NiTi martensite (100) surface, 8.4 Å film / HSE06 hybrid DFT / density of states within about 0.2 eV of the Fermi level 0.457 states/eV per atom
K2Cr2USe6 (space group C2/m) / HSE06 hybrid DFT / computed least direct gap 1.80 eV
HgBeTe2 (space group Pna21) / r2SCAN+rVV10 / volume 27.7 Å³ per atom
PaTcO5 (space group C2/c) / r2SCAN meta-GGA / Curie temperature 192 K / mean field temperature 275 K / Curie Weiss temperature 275 K / magnon bandwidth 118 meV
DyAgSb2 (space group P4/nmm) / r2SCAN meta-GGA / states at the Fermi level 0.28 per eV per atom
MoO2 (−101) with an Os (0001) overlayer / r2SCAN+rVV10 / work of separation 2.06 J/m² / work of adhesion (at most twice the metal's surface energy) 2.06 J/m² / contact angle 116 degrees / spacing 1.68 Å
Na4Mg2SiAs4 (space group I-42m), As vacancy / the study of a defect in DD-RSH-CAM (with r2SCAN's lattice and size correction) / defect's donor level by DD-RSH-CAM, below the conduction-band bottom 0.62 eV / defect's acceptor level by DD-RSH-CAM, above the valence-band top 1.82 eV / defect's deepest level by DD-RSH-CAM, from the nearer band edge 0.62 eV
Ag2ZnCl4 (space group Aem2) / CAM-B3LYP (remark: doubtful: it includes the strain energy of another functional's geometry) / energy relative to the I-4 order 35.92 meV/atom
TlGeSbO4 (space group P21/m) / r2SCAN+rVV10 / hole mass (along b) 0.82 m_e / hole mass (at 5° from c) 1.9 m_e / hole mass (at 5° from the normal to the bc plane) 26 m_e
CoB (210) [Pnma] deposited on Ac (100) [Fm-3m] / r2SCAN+rVV10 / work of separation 3.16 J/m² / shortest distance across 2.87 Å / contact potential 2.72 eV
CaSnO3 (space group C2/m) / r2SCAN meta-GGA / bulk modulus 81 GPa [experiment: CaSnO3 (Pnma): bulk modulus = 166 GPa (powder, ultrasonic interferometry)]
K4Ni3O6 (space group P1) / r2SCAN+U shifted to the HSE06 gap / refractive index at long wavelengths 1.94 / electronic permittivity 3.78 / refractive index at 589 nm 2.23 / birefringence at long wavelengths 0.495 / birefringence at 589 nm 1.020 / onset of direct absorption at 1 per μm 2.15 eV